Q: What does r²SCAN give for Ag<sub>3</sub>Mn(IO<sub>3</sub>)<sub>6</sub> in #2?
A: The E above hull is 10 meV per atom, the cohesion energy is 2.97 eV atom⁻¹, the density ρ is 5.70 g/cm3 and the E<sub>form</sub> (SOC) is -0.441 eV atom⁻¹.

Task: estimate the r²SCAN result for Ba2MgRuO6 in Fm-3m.
Answer: mean Ba Bader volume 20.8 Å^3, mean Mg Bader volume 4.6 Å^3, mean Ru Bader volume 9.1 Å^3 and mean O Bader volume 12.5 Å^3

Task: estimate the HSE06 with spin–orbit coupling result for BaGe<sub>2</sub>As<sub>2</sub> in #105.
Answer: intrinsic thermopower at 600 K with a scattering rate proportional to the density of states 458 μV/K and intrinsic thermopower at 900 K with a scattering rate proportional to the density of states 329 μV/K

Task: estimate the r2SCAN+rVV10 result for glassy B<sub>0.68</sub>Ge<sub>0.16</sub>Si<sub>0.16</sub>O<sub>1.66</sub> (remark: a learned potential made the glass).
Answer: clamped-ion relative permittivity 2.26 and static dielectric constant ε<sub>0</sub> 3.88

Task: estimate the HSE result for Ag<sub>2</sub>MgHf<sub>3</sub>Se<sub>8</sub> in #166.
Answer: theoretical band-gap energy 1.1 eV

Q: What does r²SCAN give for NaCl-type cesium fluoride?
A: The volume per atom is 27 Å^3/atom.
Experiment gives it a volume of 27.11 Å³/atom (diffraction).

Task: estimate the r²SCAN result for Nb<sub>6</sub>C<sub>3</sub>N<sub>2</sub> in #12.
Answer: theoretical band-gap energy 0.0 eV

Q: What does HSE give for Li<sub>2</sub>MgI<sub>2</sub>Br<sub>2</sub> in #65?
A: The theoretical band-gap energy is 4.6 eV.

Task: estimate the r2SCAN+rVV10 result for C<sub>21</sub>H<sub>34</sub>O<sub>4</sub>SSi in #1.
Answer: average QTAIM charge of H 0.04 e, average QTAIM charge of Si 3.01 e, average QTAIM charge of C -0.08 e, average QTAIM charge of O -1.33 e and average QTAIM charge of S 2.58 e

Task: estimate the r²SCAN result for Sr3V5S11 in C2/c.
Answer: distance between the nearest vanadium and sulfur atoms 2.28 Å and distance between the nearest strontium and sulfur atoms 3.03 Å

Task: estimate the r2SCAN shifted to the HSE06 gap result for Fr<sub>2</sub>NiH<sub>6</sub> in #225.
Answer: long-wavelength refractive index 1.75, high-frequency dielectric constant 3.07, real refractive index (589 nm) 1.80, Abbe number V<sub>d</sub> 22, direct-transition absorption onset at α = 1 × 10⁴ cm⁻¹ 4.52 eV and theoretical E<sub>onset</sub> − E<sub>g</sub> 0.03 eV

Task: estimate the DD-RSH-CAM result for Se<sub>As</sub> in Ca<sub>3</sub>Ge<sub>2</sub>As<sub>4</sub> in #14 (reduced coordinates (0.0, 0.56, 0.75), position 4e) (remark: further charges may be stable).
Answer: (+/−) charge transition level above the VBM 1.16 eV and (+/−) charge transition level below the CBM 0.10 eV

Task: estimate the r²SCAN result for SrZnIn<sub>6</sub> in #123.
Answer: 450 nm reflectance 70 %, 550 nm reflectance 66 %, 633 nm reflectance 68 % and 650 nm reflectance 68 %

Q: What does r²SCAN give for rubidium metaphosphate in #14?
A: The second-order elastic constant C<sub>46</sub> is 1.2 GPa.

Q: What does r²SCAN give for HgCd<sub>2</sub>O<sub>2</sub>Cl<sub>2</sub> in #12?
A: The E<sub>g</sub> (r2SCAN, no SOC) is 1.84 eV.

Task: estimate the r²SCAN result for MgCrN<sub>2</sub> in #194 (600 K).
Answer: a-axis κ<sub>ph</sub> within one 100 nm crystallite 21 W/m-K, lattice thermal conductivity along the b axis within a single 100 nm grain 21 W/m-K and intragrain lattice thermal conductivity along c for a grain size of 100 nm 11 W/m-K

Q: What does HSE give for Rb2NaLuI6 in Fm-3m?
A: The theoretical band-gap energy is 4.4 eV.

Task: estimate the HSE result for a (110)-oriented film of WRu<sub>3</sub>Al<sub>2</sub> (~8 Å thick ({110} of the parent cubic lattice)).
Answer: work function Φ 4.9 eV

Task: estimate the r2SCAN+rVV10 result for V<sub>O</sub><sup>0</sup> in In(TeO<sub>3</sub>)F in #14 (lattice site 4e, (x, y, z) = (0.27, 0.57, 0.36), at the O-rich chemical potential).
Answer: defect formation energy without geometry optimisation 4.10 eV and total moment difference (final − initial) 0.0 Bohr magnetons

Task: estimate the the RPA on the bulk modulus (on r2SCAN's orbitals) result for MoZn7 in Fm-3m.
Answer: random phase approximation (RPA) bulk modulus B 106 GPa

Task: estimate the Boltzmann equation in r2SCAN result for KMo<sub>2</sub>O<sub>4</sub> in #2 (temperature: 300).
Answer: direction-averaged lattice contribution to the thermal conductivity at 300 K from Boltzmann transport theory at the r2SCAN level 6.57 W/m-K, lowest principal lattice thermal conductivity at 300 K from the phonon Boltzmann equation with r2SCAN force constants 2.57 W/m-K, κ<sub>ph</sub> anisotropy ratio (max/min, 300 K, r2SCAN-BTE) 3.55, average relative linewidth ⟨Γ/ω⟩ at 300 K from the r2SCAN phonon Boltzmann equation 1.51 % and relative coherence contribution to the lattice thermal conductivity at 300 K (BTE, r2SCAN) 4.44 %

Task: estimate the HSE06+BSE result for CuC2N3 in Cmcm (+2% biaxial strain in the (001) plane, other dimensions held).
Answer: E<sub>b</sub> (lowest direct exciton) 0.901 eV, lowest optically allowed excitonic transition energy 3.283 eV and index of refraction n at a wavelength of 589 nm accounting for electron-hole attraction 2.224

Task: estimate the r²SCAN result for the (10-14) surface of NaInO2 in R-3m.
Answer: surface energy per unit area 0.8 J m⁻²

Task: estimate the r²SCAN result for Y<sub>2</sub>Ni<sub>3</sub>AlSi<sub>4</sub> in #115.
Answer: average QTAIM charge of Y 1.70 e, average QTAIM charge of Ni -0.91 e, average QTAIM charge of Al 1.85 e and average QTAIM charge of Si -0.63 e

Q: What does r²SCAN give for Ti<sub>4</sub>ZnGaC<sub>2</sub> in #187?
A: The average QTAIM charge of Ti is 1.50 e, the average QTAIM charge of Zn is -0.90 e, the average QTAIM charge of Ga is -0.96 e and the average QTAIM charge of C is -2.07 e.

Q: What does r²SCAN give for Ca<sub>3</sub>Y<sub>3</sub>ScS<sub>8</sub> in #166?
A: The average QTAIM charge of Ca is 1.47 e, the average QTAIM charge of Y is 1.91 e, the average QTAIM charge of Sc is 1.82 e and the average QTAIM charge of S is -1.50 e.

Q: What does HISS give for Sc<sub>6</sub>GeSe<sub>2</sub>S<sub>3</sub> in #12?
A: The density of states within about 0.4 eV of the Fermi energy is 0.343 states/eV per atom.

Q: What does r2SCAN+rVV10 give for Zn<sub>2</sub>PtBr<sub>8</sub> in #12?
A: The E above hull is 30 meV per atom, the cohesion energy is 2.61 eV atom⁻¹, the density ρ is 5.09 g/cm3 and the E<sub>form</sub> (SOC) is -0.662 eV atom⁻¹.

Q: What does RPBE give for MgTi4N5 in Immm (slab: large)?
A: The F adsorption energy (RPBE) is -1.357 eV.

Q: What does SG4 give for InGa2As3 in I-4m2?
A: The formation enthalpy is -0.2 eV atom⁻¹.

Q: What does r²SCAN give for Cu<sub>3</sub>NbTe<sub>3</sub>Se in #160?
A: The n<sub>o</sub> is 3.012 and the n<sub>c</sub> is 2.908.

Q: What does r2SCAN+rVV10 give for lutetium scandate in #73?
A: The density ρ is 6.96 g/cm3, the energy relative to competing phases is 15 meV per atom and the cohesion energy is 7.37 eV atom⁻¹.